The first ionization potential of No is 6.63 eV. The element hydrogen has a first ionization potential of 13.60 eV. For thallium, the first ionization potential is 6.11 eV. The first ionization potential of potassium is 4.34 eV. The first ionization potential of chlorine is 12.97 eV. The first ionization potential of erbium is 6.11 eV.